First-principles data

Ga2AgPd (Pmc21); DFT-r2SCAN; theoretical energy band gap 0.00 eV
B2 ThTe; r2SCAN+rVV10; volume 28.4 Å^3/atom; vs observed: volume = 28.02 Å³/atom (diffraction)